We ran DFT-PBEsol on HfCu₃S₄ (space group P4̄3m, #215) and found that its formation energy from the elements is -0.61 eV atom⁻¹.

We ran DFT-r2SCAN on Pt₂RhIn (space group I4/mmm, #139) and found that its L* is 81, its a* is 0.00, its b* is -1 and its C*_ab is 1.

When In3GaPSb3 (space group R3m) (at 0.5 GPa) is calculated with PET-OMat-S (machine-learned potential) (remark: without LO-TO splitting), the top zone-centre optical mode is 289 cm⁻¹.

When rock-salt ZrC is calculated with MS0, the mean atomic volume is 13.0 Å³/atom. When it is measured, the volume is 12.98 Å³/atom (298 K, diffraction).

We ran DFT-PBEsol on Ag₂CuSn (space group P4/mmm, #123) and found that its formation energy from the elements is 0.03 eV atom⁻¹.

When Y₃Si₅(0001)/Si(111) interface with As substituted for Si (at a coverage of 1.3 × 10¹⁴ atoms cm⁻²) is calculated with DFT-r2SCAN (remark: a lone dopant may differ; an idealized interface; this method failed its lab check), the electron Schottky barrier height is 0.10 eV and the Schottky barrier height to p-type material, φ_Bp is 0.68 eV.

When chalcopyrite MgSnAs2 (space group I-42d) is calculated with DFT-r2SCAN, the r2SCAN phonon thermal conductivity in the a direction at 300 K from Boltzmann transport theory is 13.70 W/m-K, the lattice thermal cond. κ_latt ∥ b (T = 300 K, r2SCAN, Boltzmann eq.) is 13.70 W/m-K, the κ_L,c(300 K) from DFT (r2SCAN) + phonon BTE is 14.47 W/m-K, the MFP below which phonons contribute 50% of κ_lat at 300 K (r²SCAN, BTE) is 295.0 nm, the Tr(κ_L)/3 of the isotopically pure material at 300 K (BTE, r2SCAN functional) is 14.24 W/m-K and the four-phonon scattering rate of heat-carrying phonons normalized to their total rate at 300 K (Boltzmann equation, r2SCAN functional) is 10.0 %.

When CaAgGe (space group Pnma) is calculated with DFT-r2SCAN, the incompressibility is 63 GPa.

We ran DFT-r2SCAN on Nb₅W₄ (space group I4/mmm, #139) and found that its density of states at the Fermi level with spin-orbit coupling is 0.67 per eV per atom and its E_coh with spin-orbit coupling is 6.94 eV atom⁻¹.

When Zn₄Se₃S (space group R3m, #160) is calculated with DFT-r2SCAN, the electron–LO-phonon coupling constant α_e is 0.423, the e⁻ polaron binding energy is 14 meV, the e⁻ polaron eff. mass is 0.16 m_e, the hole Fröhlich parameter α_h is 0.890, the stabilisation energy of the hole polaron is 30 meV and the polaron mass for holes is 0.74 m_e.

When Sc₄HfGa₅ (space group P4/mmm, #123) is calculated with DFT-r2SCAN, the imaginary dielectric function ε_2 (interband only) at 3 eV is 17 and the imaginary dielectric function ε_2 (interband only) at 5 eV is 12.

We ran HSE06 with spin–orbit coupling on holes in Ba2GaSnAs (space group P21/m) and found that its S at carrier concentration 1e+18 cm⁻³ and T = 300 K is 332 μV K⁻¹, its S at carrier concentration 1e+19 cm⁻³ and T = 300 K is 178 μV K⁻¹ and its S at carrier concentration 1e+20 cm⁻³ and T = 300 K is 60 μV K⁻¹.

When Mn₂Pt₃Zn (space group P3̄m1, #164) is calculated with PET-OMat-S (machine-learned potential) (remark: not the ground state), the elastic constant C11 is 240.9 GPa, the elastic constant C12 is 142.5 GPa, the elastic constant C13 is 95.03 GPa, the elastic constant C33 is 287.2 GPa and the elastic constant C44 is 2.00 GPa.

We ran DFT-r2SCAN on Sc5Tc2O12 (space group C2/m) and found that its magnetization M is 0.05 μB/atom.

We ran r2SCAN+rVV10 on TlAt₅ (space group Cm, #8) and found that its EFG tensor eigenvalue V_zz for Tl is 6.52 ×10²¹ V/m² and its electric field gradient asymmetry η at the thallium nucleus is 0.48.

When Ca₃Ni₂As₃ (space group Cmcm, #63) is calculated with DFT-r2SCAN, the mean atomic volume is 19.7 Å³/atom.

We ran HSEsol on rhombohedral Sb₂Te₃ (under +2.4% shear between [112̄0] and [0001]) and found that its calculated E_g^dir is 0.376 eV.

We ran DFT-r2SCAN on BiNb₂O₆ (space group C2/m, #12) and found that its elastic modulus c11 is 188 GPa, its elastic modulus c12 is 101 GPa, its elastic modulus c13 is 95.8 GPa, its elastic modulus c22 is 267 GPa, its elastic modulus c23 is 66.0 GPa and its elastic modulus c33 is 170 GPa.

We ran DFT-r2SCAN on Sc₈C₃N (space group R3̄m, #166) and found that its magnetization M is 0.00 μB/atom.

When TaNi₇P₂ (space group I4/mmm, #139) is calculated with DFT-r2SCAN, the elastic modulus c11 is 295 GPa, the elastic modulus c12 is 171 GPa, the elastic modulus c13 is 179 GPa, the elastic modulus c33 is 285 GPa, the elastic modulus c44 is 99.8 GPa and the elastic modulus c66 is 42.4 GPa.

When SrCu₂O₃ (space group Pmmn, #59) (uniaxial strain ∥ [001]: -3%, transverse dimensions constant) is calculated with DFT-PBEsol, the DOS within ~0.4 eV of E_F is 0.304 states/eV per atom, the E(ε) − E(0) is 4.466 meV atom⁻¹ and the stress along the uniaxial loading direction (positive for tension) is -3.366 GPa.

We ran r2SCAN+rVV10 on Pnnm Ti2Se(100) on P213 RhSi(110) and found that its work of separation is 3.17 J m⁻², its shortest interatomic distance across the interface is 2.41 Å and its Φ(Ti₂Se) − Φ(RhSi) is -1.24 eV.

When the tetragonal CoPt(001)/hexagonal InN(112̄0) interface is calculated with r2SCAN+rVV10 (remark: this method failed a lab check: work of separation), the work of separation is 2.65 J m⁻².

When a Zr dopant on an Y site in Y₂(CN₂)₃ (space group C2/m, #12) is calculated with DFT-HSE06 (remark: further charges may be stable), the trap level E_t − E_v (1+/0) is 2.90 eV and the trap depth E_c − E_t (1+/0) is 0.66 eV.